First-principles data

compound; space group; system; theory; remark; result; observed
FeZrF6; R-3; -; r2SCAN+rVV10; -; "crystal density 3.93 g cm⁻³; E_hull (compound itself excluded from the hull) 43 meV atom⁻¹; atomisation energy per atom 5.43 eV atom⁻¹"; -
orthorhombic Co3Hf2Si4; Cmce; -; r2SCAN meta-GGA; -; "Fermi-level density of states g(EF) in the presence of SOC 0.45 per eV per atom; atomisation energy per atom including spin-orbit effects 5.64 eV atom⁻¹"; -
triclinic C14H12N4O3; P-1; -; r2SCAN+rVV10; -; "average QTAIM charge of C 0.48 e; average QTAIM charge of H 0.09 e; average QTAIM charge of O -1.20 e; average QTAIM charge of N -1.06 e"; -
monoclinic Ba2La4O3S5; Cm; -; DFT (PBEsol); -; "one-third of the trace of the high-frequency dielectric tensor 5.054; orientationally averaged refractive index in the long-wavelength limit 2.248"; -
orthorhombic B6CaCr2; Immm; neutral calcium on the chromium site, 27-atom cell, from the pure elements; SevenNet-0 (machine-learned potential); -; formation enthalpy 3.67 eV; -
SrHfSi3O9; P-6c2; Hf on Si's site; r2SCAN with HSE06 band edges; -; "no-phonon line energy for electron trapping by the defect in charge state +1 5.55 eV; reorganization energy for electron capture by the q = +1 defect 1.70 eV; mean phonon energy ħω for electron capture at q = +1 63 meV; classical barrier height Eb for radiationless electron capture at defect charge +1 2.17 eV; emission maximum assuming radiative electron capture by a center of charge +1 3.84 eV; emission FWHM at 300 K for electron capture in charge state +1 0.84 eV"; -
Pnma CaZrO3(010) on Fd-3m Ge(100); -; -; r2SCAN+rVV10 with HSE06 band edges; -; "ΔEv (CaZrO3 relative to Ge) -3.65 eV; ΔEc (CaZrO3 relative to Ge) 1.32 eV"; -
tetrataenite (FeNi); -; -; DFT-LDA; -; "density of states N(E) averaged over approximately EF ± 0.2 eV 0.741 states/eV per atom; mean Fermi velocity ⟨vF⟩ 3.893 10⁵ m/s; spin polarisation near the Fermi level -4.03 %; maximum local spin moment 2.305 μ_B"; FeNi (alloy, Fm-3m): ordered moment 2.6 μB (for Fe, neutron diffuse scattering)
PdTeICl; P-1; -; r2SCAN+rVV10; -; "calculated electronic band gap of a single layer 1.10 eV; calculated minimum direct band gap of the monolayer 1.13 eV; calculated monolayer band gap with spin-orbit coupling 1.01 eV"; -
trigonal BaS3Y2; P-3m1; -; SevenNet-l3i5 (machine-learned potential); -; incompressibility 70 GPa; -
cubic AgLaMg2; F-43m; substitutional strontium impurity at the lanthanum site, 1 in 8; DFT-LDA; doubtful: it includes the strain energy of another functional's geometry; substitution energy 0.64 eV; -
Cs2VF6; Cmcm; -; r2SCAN+U; -; "opposite-spin valence band edge below the VBM 2.54 eV; energy of the other spin channel's band edge above the conduction band minimum 0.76 eV"; -